First-principles data

trigonal Si3N4(10-10) covered by monoclinic TaAs2(100)
functional: r2SCAN+rVV10
closest atomic contact across the interface: 1.83 angstrom
interface dipole Δ: -1.44 eV

Rh6PdPt (space group P4/mmm)
functional: r2SCAN
total DOS at the Fermi energy calculated with SOC: 1.59 per eV per atom

HfZr2Fe3 (space group P4/mmm)
functional: r2SCAN
elastic tensor component C11: 268 GPa
elastic tensor component C12: 73.0 GPa
elastic tensor component C13: 62.9 GPa
elastic tensor component C33: 270 GPa
elastic tensor component C44: 46.0 GPa
elastic tensor component C66: 54.1 GPa

Ti3B3N (space group Cmcm)
functional: HSE06
elastic modulus E at the HSE06 level: 487 GPa
rigidity modulus: 204.6 GPa
K_HSE06: 261 GPa
isotropic aggregate Poisson's ratio: 0.189

Cr3N2 (space group R-3c)
functional: r2SCAN
volume-normalised absorption cross-section of a small spherical particle in water over 400–700 nm: 15 μm²/μm³
volume-normalised absorption cross-section of a small spherical particle in water over 700–1350 nm: 4.5 μm²/μm³

cubic Y2O3 (space group Ia-3), Al–Ge defect pair (Al_Y–Ge_Y)
functional: HSE06
remark: some electrons of Al_Y–Ge_Y(-3) may be the host's own; some electrons of Ge_Y(-3) may be the host's own
binding energy of the complex for Al_Y^0 + Ge_Y^3- ⇌ (Al_Y-Ge_Y)^3- (energy released on pairing): 0.53 eV

LaB6(111)/RuAl(110) interface
functional: r2SCAN+rVV10
W_sep: 2.59 J m⁻²
work of adhesion Wad (at most 2γ_metal): 2.59 J m⁻²
contact angle (CA): 92 °
equilibrium interfacial distance d0: 1.75 angstrom

Pb2InGaTe5 (space group Pna2_1)
functional: r2SCAN+rVV10
average volume per atom: 35 Å³ per atom

glaserite-type K3ScV2O8, electron transport
functional: HSE06 + SOC
thermoelectric power (TEP) at 300 K with doping of 1e+18 per cubic centimetre: -605 μV K⁻¹
thermoelectric power (TEP) at 300 K with doping of 1e+19 per cubic centimetre: -408 μV K⁻¹
thermoelectric power (TEP) at 300 K with doping of 1e+20 per cubic centimetre: -220 μV K⁻¹
thermoelectric power (TEP) at 300 K with doping of 1e+21 per cubic centimetre: -77 μV K⁻¹

HfMn4Al (space group F-43m)
functional: r2SCAN
elastic tensor component C11: 166 GPa
elastic tensor component C12: 42.1 GPa
elastic tensor component C44: 84.6 GPa

zinc blende GeSi, Ni at the Ge position (Ni_Ge)
functional: r2SCAN with HSE06 band edges
remark: further charges may be stable
acceptor level (0/-) above Ev: 0.54 eV
acceptor level (0/-) below Ec: 0.56 eV
double acceptor level (-/2-) above Ev: 0.89 eV
double acceptor level (-/2-) below Ec: 0.21 eV

Fe5Ge2 (space group C2/m), ferromagnetic
functional: PBEsol
mean density of states in a window of roughly ±0.2 eV centred on EF: 0.849 states/eV per atom
spin polarisation in the vicinity of the Fermi level: -34.02 %
maximum spin magnetic moment on a single atom: 2.191 μB

Ti2FeNiIr2In2 (space group P-4m2)
functional: r2SCAN
Drude plasma energy ħΩ_p: 3.40 eV
rms electron group velocity at EF: 3.75 ×10⁵ m/s
ρ0λ product: 16.7 ×10⁻¹⁶ Ω m²
lowest free-carrier plasma energy: 3.35 eV
highest plasma frequency ωp in any direction: 3.51 eV
resistivity scaling figure of merit ρλ for the best axis: 16.1 ×10⁻¹⁶ Ω m²

Fe2Zn3 (space group P-3m1)
functional: LDA (VWN)
mean density of states in a window of roughly ±0.2 eV centred on EF: 0.794 states/eV per atom
spin polarisation in the vicinity of the Fermi level: -42.04 %
maximum spin magnetic moment on a single atom: 2.036 μB

Sc2Mg3Ru (space group P4/mmm)
functional: r2SCAN
electric field gradient Vzz at Sc: 1.27 ×10²¹ V/m²
η of the EFG at Sc: 0.00
Sc quadrupolar coupling magnitude: 6.77 MHz
max. NQR freq. (Sc): 1.45 MHz
electric field gradient Vzz at Ru: 6.73 ×10²¹ V/m²
η of the EFG at Ru: 0.00

N-phase NaNbO3
functional: r2SCAN+rVV10
formation energy from the elements: -2.8 eV per atom
expt.: NaNbO3 (orthorhombic perovskite, Pbcm): formation enthalpy -1299 kJ/mol, or -2.692 eV/atom (powder, 298 K, oxide melt solution calorimetry with thermochemical cycle)